1. rhombohedral Sc8C4N (R-3m, No. 166), N interstitial (N_i): r2SCAN meta-GGA binding energy (BE) of one additional N atom 3.81 eV, excess volume of the cell with one added N atom over the pristine cell -3.8 Å³, N-induced change in net cell magnetic moment (one atom added) 0.81 Bohr magnetons
2. BaPd4As3 (P4/mmm): r2SCAN meta-GGA unscreened Drude plasma frequency ħω_p 4.20 eV, minimum unscreened plasma energy over polarizations 1.85 eV, lowest-energy plasmon 12.95 eV, −ε′/ε″ (633 nm) 0.74, solar absorptivity of the opaque material 41 %, light transmittance τv of a 10 nm layer 42 %
3. tetragonal Al2CO (P-4m2, No. 115): DFT (PBEsol) atomic volume 11.1 Å^3/atom
4. L12-ordered CrPt3, (110) biaxial strain, ε = +1.5%: PET-OMat-S (machine-learned potential) atomic volume 15.2 Å^3/atom [observed: unstrained CrPt3 (Pm-3m): volume 14.52 Å³/atom (diffraction)]
5. rhombohedral Mg2Cr3VS8 (R-3m, No. 166): HSE06 hybrid DFT ε_inf 6.60, n 2.57, birefringence δ 0.005, sub-gap reflectivity R 0.193, electronic part of the polarisability (αel) 41.3 Å³ per formula unit
6. trigonal InAl5P2As4 (P3m1, No. 156), 1.5 GPa: r2SCAN meta-GGA calculated minimum direct energy gap 1.691 eV
7. monoclinic Co6OF11 (Cm, No. 8): r2SCAN+U magnetic moment per atom 0.06 μB per atom
8. ThSe(100)/Si(100): r2SCAN+rVV10 minimum distance across the interface d_min 2.64 Å, interface dipole potential step ΔV -2.12 eV
9. GaS2 (R3m): r2SCAN meta-GGA net transport spin polarization along the majority-spin direction -95 %, lowest plasma frequency ωp along any direction 0.20 eV, highest Drude plasma frequency along any direction 3.17 eV, resistivity–mean free path product 42.1 10⁻¹⁶ Ω m², minimum ρλ over the transport axes 28.2 10⁻¹⁶ Ω m²
10. orthorhombic La4Mg5Ge6 (Cmc21, No. 36): r2SCAN meta-GGA solar absorptivity of the opaque material 52 %, light transmittance τv of a 10 nm layer 20 %, width of the hyperbolic frequency range 0.00 eV, avg. Im ε_inter for λ from 800 to 2500 nm 12
11. tetragonal Ca10Sb4O3 (I4/mmm, No. 139): r2SCAN meta-GGA ε2 at 3 eV excluding the intraband (Drude) term 5.9, ε2 at 5 eV excluding the intraband (Drude) term 9.5
12. tetragonal ordered CuSe0.5S0.5 (P-4m2, No. 115): r2SCAN meta-GGA CIE L* 89, a* value -1, CIE b* 62, CIELAB chroma 62
13. rhombohedral ordered In0.2Ga0.2Al0.6N (R3m, No. 160): r2SCAN+D3(BJ) directionally averaged hole effective mass (harmonic mean) 0.709 m_e
14. orthorhombic Mg2Au4Al3 (Cmce, No. 64): r2SCAN meta-GGA E_form -0.47 eV/atom
15. orthorhombic ordered Ga1.5Al0.5NP (Cmm2, No. 35): DFT (PBEsol) atomic volume 15.2 Å^3/atom
16. hexagonal LaZnGa (P63/mmc, No. 194): r2SCAN meta-GGA mean atoms-in-molecules (AIM) basin volume for La 23.8 Å³, mean atoms-in-molecules (AIM) basin volume for Zn 20.6 Å³, mean atoms-in-molecules (AIM) basin volume for Ga 25.9 Å³